Calculated properties

PBEsol+DMFT at 600 K, paramagnetic run on VCl3 [R-3], double counting: following, kelvin: 600 finished: DMFT band gap in the paramagnetic phase = 0.5 eV, max. long-lived local moment mz (DMFT, PM phase) = 2.0 μ_B [experimental value: VCl3 (R-3): band gap = 2.08 eV (film, 1 layer, 4.3 K, scanning tunnelling spectroscopy)]